Computed values

GGA-PBEsol run on InP [P42/mnm] finished: lowest zone-center optical phonon frequency (negative if imaginary) = 18.16 cm^-1, linear CTE α_avg (300 K) = 3.919 10⁻⁶/K, macroscopic Grüneisen parameter at 300 K = 0.505, isobaric heat capacity at 300 K = 45.46 J/(mol K), 298.15 K entropy = 65.88 J/(mol K) [measured: InP (F-43m): Grüneisen parameter 0.6 (high-temperature value, thermal expansion), heat capacity 45.4 J/(mol K) (298 K), standard entropy 62.1 J/(mol K) (298.15 K, adiabatic calorimetry); InP (zinc blende, F-43m): linear thermal expansion coefficient 4.55 10⁻⁶/K (300 K)]
PET-OMAD-S (machine-learned potential) run on IrPt [P4/nmm] finished: lowest zone-center optical phonon frequency (negative if imaginary) = 88.76 cm^-1, linear CTE α_avg (300 K) = 7.484 10⁻⁶/K, macroscopic Grüneisen parameter at 300 K = 2.495, isobaric heat capacity at 300 K = 48.78 J/(mol K), 298.15 K entropy = 73.18 J/(mol K)
PET-OMAD-S (machine-learned potential) run on Sc₃GaN [Pm3̄m] finished: lowest zone-center optical phonon frequency (negative if imaginary) = 151.1 cm^-1, linear CTE α_avg (300 K) = 7.290 10⁻⁶/K, macroscopic Grüneisen parameter at 300 K = 1.140, isobaric heat capacity at 300 K = 108.40 J/(mol K), 298.15 K entropy = 125.55 J/(mol K)
r²SCAN run on SrTa2O6 [P-31m] finished: lowest zone-center optical phonon frequency (negative if imaginary) = 10.09 cm^-1, linear CTE α_avg (300 K) = 6.740 10⁻⁶/K, macroscopic Grüneisen parameter at 300 K = 0.834, isobaric heat capacity at 300 K = 171.45 J/(mol K), 298.15 K entropy = 199.53 J/(mol K)
PET-OMAD-S (machine-learned potential) run on TaNbN [P4/nmm] finished: lowest zone-center optical phonon frequency (negative if imaginary) = 97.60 cm^-1, linear CTE α_avg (300 K) = 6.662 10⁻⁶/K, macroscopic Grüneisen parameter at 300 K = 1.720, isobaric heat capacity at 300 K = 62.94 J/(mol K), 298.15 K entropy = 74.76 J/(mol K)
GGA-PBEsol run on AgCuAl₂S₄ [I4̄2m] finished: lowest zone-center optical phonon frequency (negative if imaginary) = 68.77 cm^-1, linear CTE α_avg (300 K) = 5.223 10⁻⁶/K, macroscopic Grüneisen parameter at 300 K = 0.653, isobaric heat capacity at 300 K = 175.36 J/(mol K), 298.15 K entropy = 231.84 J/(mol K)
PET-OMAD-S (machine-learned potential) run on ordered In₀.₅Ga₀.₅Se [Pmn2₁] finished: lowest zone-center optical phonon frequency (negative if imaginary) = 39.30 cm^-1, linear CTE α_avg (300 K) = 5.193 10⁻⁶/K, macroscopic Grüneisen parameter at 300 K = 0.180, isobaric heat capacity at 300 K = 47.90 J/(mol K), 298.15 K entropy = 80.00 J/(mol K)
GGA-PBEsol run on dinickel silicide (Ni2Si) [Fm3̄m] finished: lowest zone-center optical phonon frequency (negative if imaginary) = 248.9 cm^-1, linear CTE α_avg (300 K) = 8.622 10⁻⁶/K, macroscopic Grüneisen parameter at 300 K = 1.573, isobaric heat capacity at 300 K = 67.20 J/(mol K), 298.15 K entropy = 73.83 J/(mol K) [measured: Ni2Si (Pnma): linear thermal expansion coefficient 16.5 10⁻⁶/K (298 K), heat capacity 16.8 cal/(mol K) (293 K)]
DFT-LDA run on RuPdSi [F-43m] finished: lowest zone-center optical phonon frequency (negative if imaginary) = 226.4 cm^-1, linear CTE α_avg (300 K) = 6.467 10⁻⁶/K, macroscopic Grüneisen parameter at 300 K = 1.684, isobaric heat capacity at 300 K = 68.31 J/(mol K), 298.15 K entropy = 80.46 J/(mol K)
r²SCAN run on α-BiBO (BiB3O6) finished: lowest zone-center optical phonon frequency (negative if imaginary) = 134.9 cm^-1, linear CTE α_avg (300 K) = 13.62 10⁻⁶/K, macroscopic Grüneisen parameter at 300 K = 0.542, isobaric heat capacity at 300 K = 142.8 J/(mol K), 298.15 K entropy = 149.8 J/(mol K) [measured: linear thermal expansion coefficient 50.4 10⁻⁶/K (along b, 298.15 to 572.65 K, principal coefficient α2), heat capacity 169 J/(mol K) (323 K)]
GGA-PBEsol run on ordered Hg₀.₅Cd₀.₅S₀.₅Se₀.₅ [Pmm2] finished: lowest zone-center optical phonon frequency (negative if imaginary) = 28.99 cm^-1, linear CTE α_avg (300 K) = 2.807 10⁻⁶/K, macroscopic Grüneisen parameter at 300 K = 0.321, isobaric heat capacity at 300 K = 47.56 J/(mol K), 298.15 K entropy = 86.76 J/(mol K)
PET-OMAD-S (machine-learned potential) run on CsAuS [Cmcm] finished: lowest zone-center optical phonon frequency (negative if imaginary) = 29.83 cm^-1, linear CTE α_avg (300 K) = 39.86 10⁻⁶/K, macroscopic Grüneisen parameter at 300 K = 1.389, isobaric heat capacity at 300 K = 74.79 J/(mol K), 298.15 K entropy = 148.71 J/(mol K)
GGA-PBEsol run on CaCuAs [P6₃/mmc] finished: lowest zone-center optical phonon frequency (negative if imaginary) = 81.31 cm^-1, linear CTE α_avg (300 K) = 13.70 10⁻⁶/K, macroscopic Grüneisen parameter at 300 K = 1.322, isobaric heat capacity at 300 K = 72.39 J/(mol K), 298.15 K entropy = 103.56 J/(mol K)
GGA-PBEsol run on molybdenum diarsenide (MoAs2) [C2/m], at 5 GPa finished: lowest zone-center optical phonon frequency (negative if imaginary) = 144.3 cm^-1, linear CTE α_avg (300 K) = 6.656 10⁻⁶/K, macroscopic Grüneisen parameter at 300 K = 1.489, isobaric heat capacity at 300 K = 70.14 J/(mol K), 298.15 K entropy = 84.36 J/(mol K)
r²SCAN run on Y₂SSe₂ [Immm] finished: lowest zone-center optical phonon frequency (negative if imaginary) = 92.88 cm^-1, linear CTE α_avg (300 K) = 9.044 10⁻⁶/K, macroscopic Grüneisen parameter at 300 K = 0.894, isobaric heat capacity at 300 K = 119.25 J/(mol K), 298.15 K entropy = 177.65 J/(mol K)
GGA-PBEsol run on ordered Mg₀.₈Cd₀.₂S₀.₂Se₀.₈ [Imm2] finished: lowest zone-center optical phonon frequency (negative if imaginary) = 42.90 cm^-1, mean electronic dielectric constant ε∞ = 5.006, linear CTE α_avg (300 K) = 3.699 10⁻⁶/K, macroscopic Grüneisen parameter at 300 K = 0.379, isobaric heat capacity at 300 K = 46.06 J/(mol K), 298.15 K entropy = 68.18 J/(mol K)
PET-OMAD-S (machine-learned potential) run on Ni₅Al₃ [Cmmm] finished: lowest zone-center optical phonon frequency (negative if imaginary) = 134.7 cm^-1, linear CTE α_avg (300 K) = 11.41 10⁻⁶/K, macroscopic Grüneisen parameter at 300 K = 1.813, isobaric heat capacity at 300 K = 180.72 J/(mol K), 298.15 K entropy = 196.96 J/(mol K)
r²SCAN run on Y₆Al₂O [Fm3̄m] finished: lowest zone-center optical phonon frequency (negative if imaginary) = 48.32 cm^-1, linear CTE α_avg (300 K) = 11.28 10⁻⁶/K, macroscopic Grüneisen parameter at 300 K = 1.347, isobaric heat capacity at 300 K = 220.41 J/(mol K), 298.15 K entropy = 323.55 J/(mol K)
DFT-LDA run on RhRuAl₂ [Fm3̄m] finished: lowest zone-center optical phonon frequency (negative if imaginary) = 219.6 cm^-1, linear CTE α_avg (300 K) = 7.496 10⁻⁶/K, macroscopic Grüneisen parameter at 300 K = 1.814, isobaric heat capacity at 300 K = 89.64 J/(mol K), 298.15 K entropy = 95.08 J/(mol K)
PET-OMAD-S (machine-learned potential) run on MgAgP [P4/nmm] finished: lowest zone-center optical phonon frequency (negative if imaginary) = 65.62 cm^-1, linear CTE α_avg (300 K) = 23.81 10⁻⁶/K, basal-plane linear expansion coefficient α⊥ at 300 K = 37.51 10⁻⁶/K, linear thermal expansion coefficient parallel to the c axis at 300 K = -3.603 10⁻⁶/K, macroscopic Grüneisen parameter at 300 K = 2.716, isobaric heat capacity at 300 K = 74.46 J/(mol K)
GGA-PBEsol run on ordered In₀.₅Al₀.₅P₀.₅As₀.₅ [P4̄m2] finished: lowest zone-center optical phonon frequency (negative if imaginary) = 53.50 cm^-1, linear CTE α_avg (300 K) = 4.144 10⁻⁶/K, macroscopic Grüneisen parameter at 300 K = 0.561, isobaric heat capacity at 300 K = 44.84 J/(mol K), 298.15 K entropy = 60.12 J/(mol K)
r²SCAN run on FeSi-type chromium monosilicide (CrSi) finished: lowest zone-center optical phonon frequency (negative if imaginary) = 163.8 cm^-1, linear CTE α_avg (300 K) = 7.412 10⁻⁶/K, macroscopic Grüneisen parameter at 300 K = 1.647, isobaric heat capacity at 300 K = 43.80 J/(mol K), 298.15 K entropy = 42.78 J/(mol K) [measured: linear thermal expansion coefficient 11.3 10⁻⁶/K (cubic), heat capacity 44.88 J/(mol K) (298.15 K), standard entropy 10.46 cal/(mol K) (298 K)]
PET-OMAD-S (machine-learned potential) run on ZrAuGa [F4̄3m] finished: lowest zone-center optical phonon frequency (negative if imaginary) = 170.2 cm^-1, linear CTE α_avg (300 K) = 8.142 10⁻⁶/K, macroscopic Grüneisen parameter at 300 K = 1.673, isobaric heat capacity at 300 K = 72.21 J/(mol K), 298.15 K entropy = 106.77 J/(mol K)
PET-OMAD-S (machine-learned potential) run on ordered Mg₀.₅Cd₀.₅S [I4̄2d] finished: lowest zone-center optical phonon frequency (negative if imaginary) = 61.81 cm^-1, linear CTE α_avg (300 K) = 3.744 10⁻⁶/K, macroscopic Grüneisen parameter at 300 K = 0.410, isobaric heat capacity at 300 K = 45.22 J/(mol K), 298.15 K entropy = 63.34 J/(mol K)
GGA-PBEsol run on Ba₂ScSbO₆ [Fm3̄m] finished: lowest zone-center optical phonon frequency (negative if imaginary) = 102.0 cm^-1, linear CTE α_avg (300 K) = 8.578 10⁻⁶/K, macroscopic Grüneisen parameter at 300 K = 1.602, isobaric heat capacity at 300 K = 205.8 J/(mol K), 298.15 K entropy = 228.8 J/(mol K)
PET-OMAD-S (machine-learned potential) run on IrPt₃ [Pmmm] finished: lowest zone-center optical phonon frequency (negative if imaginary) = 90.54 cm^-1, linear CTE α_avg (300 K) = 6.709 10⁻⁶/K, macroscopic Grüneisen parameter at 300 K = 2.178, isobaric heat capacity at 300 K = 97.68 J/(mol K), 298.15 K entropy = 153.80 J/(mol K)
GGA-PBEsol run on Ga5P4As [I-4m2] finished: lowest zone-center optical phonon frequency (negative if imaginary) = 57.98 cm^-1, mean electronic dielectric constant ε∞ = 11.18, linear CTE α_avg (300 K) = 4.462 10⁻⁶/K, macroscopic Grüneisen parameter at 300 K = 0.624, isobaric heat capacity at 300 K = 221.7 J/(mol K), 298.15 K entropy = 283.1 J/(mol K)
GGA-PBEsol run on Na3As-type sodium phosphide (Na3P) finished: lowest zone-center optical phonon frequency (negative if imaginary) = 86.22 cm^-1, linear CTE α_avg (300 K) = 30.25 10⁻⁶/K, basal-plane linear expansion coefficient α⊥ at 300 K = 35.54 10⁻⁶/K, linear thermal expansion coefficient parallel to the c axis at 300 K = 19.68 10⁻⁶/K, macroscopic Grüneisen parameter at 300 K = 1.380, isobaric heat capacity at 300 K = 98.44 J/(mol K)
GGA-PBEsol run on ZrRu₂Si [Fm3̄m] finished: lowest zone-center optical phonon frequency (negative if imaginary) = 219.2 cm^-1, linear CTE α_avg (300 K) = 6.948 10⁻⁶/K, macroscopic Grüneisen parameter at 300 K = 1.932, isobaric heat capacity at 300 K = 92.08 J/(mol K), 298.15 K entropy = 106.92 J/(mol K)
r²SCAN run on magnesia (MgO) [Pm3̄n] finished: lowest zone-center optical phonon frequency (negative if imaginary) = 202.3 cm^-1, linear CTE α_avg (300 K) = 4.320 10⁻⁶/K, macroscopic Grüneisen parameter at 300 K = 0.660, isobaric heat capacity at 300 K = 35.86 J/(mol K), 298.15 K entropy = 29.38 J/(mol K) [measured: MgO (Fm-3m): linear thermal expansion coefficient 10.5 10⁻⁶/K (300 K, handbook value), standard entropy 26.78 J/(mol K) (298 K); MgO (periclase, Fm-3m): heat capacity 37.2 J/(mol K) (298 K); MgO (phase not stated): Grüneisen parameter 1.54 (thermal Grüneisen parameter)]
GGA-PBEsol run on SrCa₂P₂ [P3̄m1] finished: lowest zone-center optical phonon frequency (negative if imaginary) = 109.1 cm^-1, mean electronic dielectric constant ε∞ = 6.935, linear CTE α_avg (300 K) = 12.74 10⁻⁶/K, macroscopic Grüneisen parameter at 300 K = 1.147, isobaric heat capacity at 300 K = 118.25 J/(mol K), 298.15 K entropy = 163.00 J/(mol K)
GGA-PBEsol run on Ag₂PtPd [P4/mmm] finished: lowest zone-center optical phonon frequency (negative if imaginary) = 75.97 cm^-1, linear CTE α_avg (300 K) = 12.17 10⁻⁶/K, macroscopic Grüneisen parameter at 300 K = 2.426, isobaric heat capacity at 300 K = 100.56 J/(mol K), 298.15 K entropy = 156.64 J/(mol K)